## NbO4Sb in Pc
a learned potential, harmonic, at constant volume, without any electrons' part, on a structure that the potential relaxed and DFT didn't results
constant-volume heat capacity CV at 298 K (MLIP, harmonic approximation): 115.8 J/(mol K)

## Y2ThRu6 in C2/c
PET-MAD, harmonic, at constant volume, on a structure that the potential relaxed and DFT didn't results
constant-volume heat capacity CV at 298 K (MLIP, harmonic approximation): 216.9 J/(mol K)

## AsNbO3 in P-1
PET-MAD, harmonic, at constant volume, on a structure that the potential relaxed and DFT didn't results
constant-volume heat capacity CV at 298 K (MLIP, harmonic approximation): 99.0 J/(mol K)

## O7Ta2W in P21/c
PET-MAD, harmonic, at constant volume, on a structure that the potential relaxed and DFT didn't results
constant-volume heat capacity CV at 298 K (MLIP, harmonic approximation): 189 J/(mol K)

## In2Ti5W3 in P4/mmm
PET-OMat, harmonic, at constant volume, on a structure that the potential relaxed and DFT didn't results
constant-volume heat capacity CV at 298 K (MLIP, harmonic approximation): 235 J/(mol K)

## O5Sn2Sr in Pbam
PET-MAD, harmonic, at constant volume, on a structure that the potential relaxed and DFT didn't results
constant-volume heat capacity CV at 298 K (MLIP, harmonic approximation): 155.2 J/(mol K)

## calcium titanium silicate (CaTiSiO5) in P21/c, element: Ca
a learned potential, harmonic, at constant volume, without any electrons' part, on a structure that the potential relaxed and DFT didn't results
constant-volume heat capacity CV at 298 K (MLIP, harmonic approximation): 136.8 J/(mol K)
expt.: heat capacity 139 J/(mol K) (powder, 300 K, DSC)

## silver (Ag) in P-3c1
a learned potential, harmonic, at constant volume, on a structure that the potential relaxed and DFT didn't results
constant-volume heat capacity CV at 298 K (MLIP, harmonic approximation): 24.3 J/(mol K)
expt.: Ag (Fm-3m): heat capacity 25.4 J/(mol K) (298.15 K, evaluated compilation)

## Ag8BrCl48Cs16In7 in I4/mmm
a learned potential, harmonic, at constant volume, on a structure that the potential relaxed and DFT didn't results
constant-volume heat capacity CV at 298 K (MLIP, harmonic approximation): 1920 J/(mol K)

## AgAu5Se3 in Imma
PET-MAD, harmonic, at constant volume, on a structure that the potential relaxed and DFT didn't results
constant-volume heat capacity CV at 298 K (MLIP, harmonic approximation): 217.8 J/(mol K)

## PbZrO4 in P2/c
a learned potential, harmonic, at constant volume, without any electrons' part, on a structure that the potential relaxed and DFT didn't results
constant-volume heat capacity CV at 298 K (MLIP, harmonic approximation): 116.4 J/(mol K)

## Na3BiO4 in P2/c
a learned potential, harmonic, at constant volume, without any electrons' part, on a structure that the potential relaxed and DFT didn't results
constant-volume heat capacity CV at 298 K (MLIP, harmonic approximation): 165.6 J/(mol K)

## Li3CaCuTe3 in R3m
a learned potential, harmonic, at constant volume, on a structure that the potential relaxed and DFT didn't results
constant-volume heat capacity CV at 298 K (MLIP, harmonic approximation): 184.0 J/(mol K)

## zirconium thallium carbide (Zr2TlC) in P63/mmc
a learned potential, harmonic, at constant volume, without any electrons' part, on a structure that the potential relaxed and DFT didn't results
constant-volume heat capacity CV at 298 K (MLIP, harmonic approximation): 84.8 J/(mol K)

## B2CoCuO5 in P-1
PET-OMat, harmonic, at constant volume, on a structure that the potential relaxed and DFT didn't results
constant-volume heat capacity CV at 298 K (MLIP, harmonic approximation): 145.8 J/(mol K)

## calcium ferrite-type MgAl2O4 in Pnma
a learned potential, harmonic, at constant volume, without any electrons' part, on a structure that the potential relaxed and DFT didn't results
constant-volume heat capacity CV at 298 K (MLIP, harmonic approximation): 115.5 J/(mol K)
expt.: MgAl2O4 (spinel, Fd-3m): heat capacity 113 J/(mol K)